Calculated properties

When MgInGa4Se8 (F-43m) is calculated with PBEsol, the atomic volume is 23.2 Å^3/atom.
When ZrSr2O2Se2 (I4/mmm, no. 139) is calculated with mBEEF, the atomic volume is 21.0 Å^3/atom.
We ran r²SCAN on Pd3Pt3Y2 (Pmmm, no. 47) and found that its atomic volume is 17.2 Å^3/atom.
When MnAl5 (P6322) is calculated with r²SCAN, the atomic volume is 14.9 Å^3/atom.
When Zn2TeO5 (C2/c) is calculated with r²SCAN, the atomic volume is 11.2 Å^3/atom.
When Mn4N (Pm-3m, no. 221) ((110) plane strained biaxially by +3%) is calculated with SevenNet-l3i5 (machine-learned potential), the atomic volume is 10.8 Å^3/atom. Experimentally, unstrained Mn4N (Pm-3m) has a volume of 11.57 Å³/atom (diffraction).
We ran r²SCAN on RbH3P2O6 (P-1, no. 2) and found that its atomic volume is 13.3 Å^3/atom.
When VRhS3 (R3m, no. 160) is calculated with r2SCAN+rVV10, the atomic volume is 17.1 Å^3/atom.
We ran r²SCAN on Ga2Ni9Ge (P-3m1, no. 164) and found that its atomic volume is 11.1 Å^3/atom.
When AgCu4Y5 (P4/mmm, no. 123) is calculated with r²SCAN, the atomic volume is 21.4 Å^3/atom.
When RbFr2H3 (I4/mmm, no. 139) is calculated with revTPSS, the atomic volume is 31.9 Å^3/atom.
When W5Nb3 (Im-3m, no. 229) ((001) plane strained biaxially by -1.2%) is calculated with HSE06, the atomic volume is 16.2 Å^3/atom.
We ran rVV10 on C6H6B2F2O4 (P-1, no. 2) and found that its atomic volume is 9.2 Å^3/atom. Measurements on it find a volume of 9.34 Å³/atom (100 K, diffraction).
We ran r²SCAN on AlMnCr (P3m1, no. 156) and found that its atomic volume is 14.1 Å^3/atom.
We ran r2SCAN+rVV10 on LiNaSbCl6 (P-31c, no. 163) and found that its atomic volume is 24.2 Å^3/atom.
When NaSi2N3 (Cmc21, no. 36) is calculated with r2SCAN+rVV10, the atomic volume is 10.5 Å^3/atom. Experiment gives it a volume of 10.59 Å³/atom (293 K, diffraction).
When CuAsO3 (R-3, no. 148) is calculated with r²SCAN, the atomic volume is 10.5 Å^3/atom.
When CaCuCl4 (I4/mcm) is calculated with MACE-MPA-0 (machine-learned potential), the atomic volume is 23.7 Å^3/atom.
When HfRh6Au2 (Immm) is calculated with SOGGA, the atomic volume is 14.6 Å^3/atom.
When InZnPS (Cm, no. 8) is calculated with HSE06, the atomic volume is 23.1 Å^3/atom.
We ran HSE06 on omeiite (OsAs2) and found that its atomic volume is 16.8 Å^3/atom. In the lab, OsAs2 (Pnnm) shows a volume of 16.66 Å³/atom (298 K, diffraction).
When AlGa3N3P (Imm2, no. 44) (Cm configuration, 42% heteroatomic pairs) is calculated with r²SCAN, the atomic volume is 13.2 Å^3/atom.
When In2SiGeO6 (P31m, no. 157) is calculated with WC, the atomic volume is 14.3 Å^3/atom.
When Al8Fe4Hf (I4/mmm, no. 139) is calculated with r²SCAN, the atomic volume is 13.9 Å^3/atom.
When β-SrCN2 is calculated with HSE06, the atomic volume is 17.3 Å^3/atom. When it is measured, the volume is 17.12 Å³/atom (293 K, diffraction).
When ordered Mg0.75Hg0.25Te (P-43m, no. 215) is calculated with r2SCAN+rVV10, the atomic volume is 33.7 Å^3/atom.
We ran r²SCAN on ScAsSe (Pnma, no. 62) and found that its atomic volume is 19.8 Å^3/atom.
When AuRbC2 (P42/mmc, no. 131) is calculated with r²SCAN, the atomic volume is 26.7 Å^3/atom.
When BaRe4Si4 (I4/m) is calculated with r²SCAN, the atomic volume is 18.0 Å^3/atom.
When CaSiF6 (Fm-3m) is calculated with r²SCAN, the atomic volume is 15.2 Å^3/atom.
When Rb2Pt3Se4 (Fmmm) is calculated with r²SCAN, the atomic volume is 27.9 Å^3/atom.
When SnF4 (I-43m, no. 217) (under an applied pressure of 6 GPa) is calculated with HSE06+D3, the atomic volume is 11.7 Å^3/atom. In the lab, SnF4 (I4/mmm) at ambient pressure shows a volume of 13.01 Å³/atom (diffraction).